Simulation summary

As measured, SiC2N6H12F6 (C2/m) has a volume of 9.50 Å³/atom (293 K, diffraction). When SiC2N6H12F6 [C2/m, monoclinic] is calculated with r2SCAN+rVV10, the volume is 8.9 Å³/atom. Experimentally, unstrained Bi2Ge3O9 (P63/m) has a volume of 14.86 Å³/atom (diffraction). When Bi2Ge3O9 [P63/m, hexagonal] (+1.5% isotropic strain within the (0001) plane) is calculated with PET-OMat-S+D3(BJ) (machine-learned potential), the volume is 15.3 Å³/atom.